DFT results

Au1 Ca3 Na2 Sb3 (space group Amm2); a calculation of effective masses (r²SCAN on HSE06's structure, without spin-orbit coupling); m<sub>h</sub>* along the lightest direction 0.13 m_e; maximum eigenvalue of the hole effective-mass tensor 1.53 m_e; VB1–VB2 splitting at the VBM 0.16 eV; smallest vertical gap to the next band up among states near the conduction band edge 0.33 eV; minimum splitting between the top two valence bands near the VBM 0.08 eV; r2SCAN mean effective mass m* of the heavier carrier type 0.32 m_e
Cl2 F1 P1 S1 (space group Pnma); r²SCAN+rVV10; decomposition energy (negative if stable) 13 meV atom⁻¹
ZrFe2P2 (space group I4/mmm); r2SCAN; total magnetic moment per atom 0.0 μB per atom
LiCo2CrO4 (space group C2/m); r²SCAN+U; calculated minimum direct band gap 2.70 eV
ScPt2Sn (space group Fm-3m); MS2; volume per atom 17 Å³/atom; vs measured: volume 17.28 Å³/atom (diffraction)
Ag1 Sb1 Zn1 (space group F-43m); revTPSS; volume per atom 21 Å³/atom
B1 cadmium oxide, (111)-plane biaxial strain: +1.5%, cell clamped out of plane; SevenNet-0 (machine-learned potential); lowest optical phonon frequency at Γ (imaginary shown as negative) 210.5 cm-1
LiCaPd2Sb2 (space group P-3m1); PBEsol with the coupling to phonons; γ 12.53 mJ/(mol K²)
iron(II) fluoride (FeF<sub>2</sub>) (space group C2/m); r²SCAN+U; crystal density 4.13 g/cm^3; decomposition energy (negative if stable) 24 meV atom⁻¹; vs measured: FeF2 (rutile, P42/mnm): density 4.28 g/cm³
BiSbTe3, Si substituting for Bi in a sheet, 12.5% Si; HSE06; calculated maximum gap around the Fermi energy 0.457 eV; calculated energy gap between occupied and unoccupied states 0.394 eV; total spin moment m<sub>s</sub> of the cell 1 μ_B; max. atomic spin moment m<sub>s</sub> 0.155 μ_B
Ca2 I7 In3 (space group Immm); HSE06; calculated E<sub>gap</sub> 1.3 eV
FeOs3 (space group P63/mmc); r2SCAN; site magnetic moment (max.) 2.16 μ_B; saturation magnetisation μ_0M_s 0.00 T; magnitude of the spin polarization at the Fermi level 0.0 %; FM stabilisation energy against the most favourable competing order -10.8 meV per magnetic atom
Ca2MgPd2 (space group C2/m); r2SCAN; ΔH<sub>f</sub> -0.5 eV per atom
H7 P1 Si7 (space group Pm); r²SCAN+rVV10; maximum eigenvalue of the hole effective-mass tensor 22.71 m_e; VB1–VB2 splitting at the VBM 0.20 eV; smallest vertical gap to the next band up among states near the conduction band edge 0.62 eV; minimum splitting between the top two valence bands near the VBM 0.13 eV; energy separation between the CBM and the opposite-spin conduction band edge 0.00 eV; energy separation between the VBM and the opposite-spin valence band edge 0.00 eV
C2 Hf1 Si1 (space group P3m1), uniaxial [1-100] strain of -1.6%; PBEsol; volume per atom 13 Å³/atom
Ag1 Na4 O6 Te1 (space group C2/m); r2SCAN; crystal density 4.74 g/cm^3; decomposition energy (negative if stable) -18 meV atom⁻¹; cohesive energy 3.67 eV per atom